crystal, symmetry, case, experimental value, functional, remark, result
orthorhombic La2NiInO6, Pmc2_1, -, -, r²SCAN+U, -, volume 12.9 Å³/atom
orthorhombic K2PdAs2, Cmcm, -, -, DFT (r2SCAN), -, lattice thermal conductivity along a at 300 K by the Boltzmann equation in r2SCAN 0.69 W/(m K); lattice thermal conductivity along b at 300 K by the Boltzmann equation in r2SCAN 0.69 W/(m K); lattice thermal conductivity along c at 300 K by the Boltzmann equation in r2SCAN 1.01 W/(m K); free path beyond which half of the heat is carried at 300 K by the Boltzmann equation in r2SCAN 15.1 nm; mean lattice thermal conductivity with one isotope of each element at 300 K by the Boltzmann equation in r2SCAN 0.80 W/(m K); share of the heat-carrying phonons' scattering that is by four-phonon collisions at 300 K by the Boltzmann equation in r2SCAN 11.4 %
rhombohedral PbB2SiO6, R-3, -, -, hybrid DFT (HSE06), -, lowest optical phonon at the zone centre (negative if imaginary) 90.62 cm⁻¹
hexagonal Bi3OSe3, P6_3/m, -, -, r²SCAN+rVV10, -, density 7.46 g/cm³
rhombohedral La4Zn3Sn, R-3m, -, -, DFT (r2SCAN), -, field gradient Vzz (Sn) 2.77 ×10²¹ V/m²; field gradient's asymmetry (Sn) 0.00
Co3InSnS2, R-3m, "F on S's site, in the growth that favours it most", -, r²SCAN with HSE06 band edges, further charges may be stable, formation energy with Fermi level in mid gap 1.76 eV
LaCoGe, P4/nmm, -, volume 20.60 Å³/atom (diffraction), DFT (r2SCAN), -, volume 21.2 Å³/atom
rhombohedral TiP2S6, R3, -, -, r²SCAN with spin–orbit coupling, -, valence spin splitting 9 meV; conduction spin splitting 14 meV
Ba5Se4S, Immm, "Se vacancy, site 4j at 0.5 0 0.3", -, hybrid DFT (HSE06), further charges may be stable, transition level above valence band (+2/+1) 1.72 eV; transition level below conduction band (+2/+1) 1.12 eV; transition level above valence band (+1/0) 2.78 eV; transition level below conduction band (+1/0) 0.06 eV
BiSnSbO6, P-31c, "Zr on Bi's site, in the growth that favours it most", -, r²SCAN with HSE06 band edges, -, formation energy with Fermi level at valence band top (charge +1) -0.56 eV; formation energy with Fermi level at valence band top (charge -1) 5.28 eV
2H β-cuprous thiocyanate, -, "O-for-N substitution (O(N)), chemical potential limit: equilibrium with host decomposition phases", -, r²SCAN with HSE06 band edges, -, formation energy with Fermi level in mid gap 1.31 eV
trigonal RbBaMoF6, P-31c, -, -, r²SCAN+U, -, mean spins with what they induce (Mo) 3 μB